First-principles data

| Crystal | Symmetry | System | Theory | Atomic volume [Å³/atom] | observed |
|---|---|---|---|---|---|
| Mg3ZnSi2O8 | R-3m | - | PET-OMAD-S (machine-learned potential) | 9.5 | - |
| stannite-type Cu2ZnGeS4 | - | - | r2SCAN+D3(BJ)-ATM | 18.3 | - |
| As2S3 | C2/m | - | r2SCAN+rVV10 | 21.8 | As2S3 (P21/c): volume = 23.14 Å³/atom (diffraction) |
| MgZnSnO4 | Imma | - | DFT-r2SCAN | 11.5 | - |
| AgCu2GaTe4 | I-42m, no. 121 | - | MACE-MPA-0 (machine-learned potential) | 28.7 | - |
| CaGe4O9 | C2, no. 5 | -1% biaxial strain in the (010) plane | rigid-ion Morse (force field) | 12.7 | - |
| 2H-BaNiO3 | P63/mmc, no. 194 | +0.75% biaxial strain in the (10-10) plane | DFT-r2SCAN | 13.3 | unstrained BaNiO3 (P63/mmc): volume = 13.20 Å³/atom (diffraction) |
| Zn4Pt2GaSi | P-6m2 | - | DFT-HSE06 | 15.5 | - |
| Cs2KCu3As2 | R-3m, no. 166 | - | TM | 27.7 | - |
| SrNi2As2 | I4/mmm | +3% biaxial strain in the (100) plane | DFT-PBEsol | 17.9 | - |
| V2RhPt | P4/mmm, no. 123 | - | DFT-r2SCAN | 13.8 | - |
| La2AcPo3 | P-3m1, no. 164 | - | DFT-r2SCAN | 37.9 | - |
| NbCoSi | F-43m, no. 216 | - | MS2 | 14.5 | - |
| Ag7PdAl | Imm2, no. 44 | - | MACE-MPA-0 (machine-learned potential) | 17.3 | - |
| Sc2TaC3 | C2/m | - | DFT-r2SCAN | 12.0 | - |
| MgScAu4Zn2 | R3m | R3m order with 50% unlike pairs | MACE-MPA-0 (machine-learned potential) | 17.5 | - |
| ScAg3Sb2 | P4mm, no. 99 | - | r2SCAN+rVV10 | 21.8 | - |
| MAX-phase Nb2GeC | - | - | DFT-PBEsol | 14.1 | - |
| Bi2Ga4O9 | P21212, no. 18 | - | DFT-r2SCAN | 13.1 | Bi2Ga4O9 (Pbam): volume = 11.52 Å³/atom (293 K, diffraction) |
| Ba2HfO4 | I4/mmm, no. 139 | - | DFT-PBEsol | 16.4 | - |
| Fr2PuI6 | Fm-3m, no. 225 | - | r2SCAN+U | 49.1 | - |
| CdZnGe2P4 | I-4, no. 82 | - | r2SCAN+rVV10 | 20.9 | - |
| Na2TlInBr4 | P2/m, no. 10 | - | DFT-HSE06 | 32.3 | - |
| CsMgAs | P4/nmm, no. 129 | - | DFT-r2SCAN | 31.1 | - |
| Fe2MoAl | Fm-3m, no. 225 | - | DFT-r2SCAN | 12.9 | - |
| Y4Te3Se2S2 | C2, no. 5 | - | DFT (LDA) | 26.9 | - |
| ScPtCuAl | F-43m, no. 216 | - | HSEsol+SOC | 15.1 | - |
| zinc-blende AlAs | F-43m, no. 216 | +1.5% uniaxial strain along [110] | DFT-PBEsol | 23.0 | unstrained AlAs (F-43m): volume = 22.67 Å³/atom (diffraction) |
| BaLaMnNbO6 | P1, no. 1 | - | r2SCAN+U | 13.7 | - |
| BaTaSe3 | P63/mmc, no. 194 | - | r2SCAN+rVV10 | 26.1 | - |
| MgRhZn | Amm2, no. 38 | +1% biaxial strain in the (100) plane | DFT-r2SCAN | 14.8 | - |
| SrNiSO6 | P312, no. 149 | - | DFT (LDA) | 11.0 | - |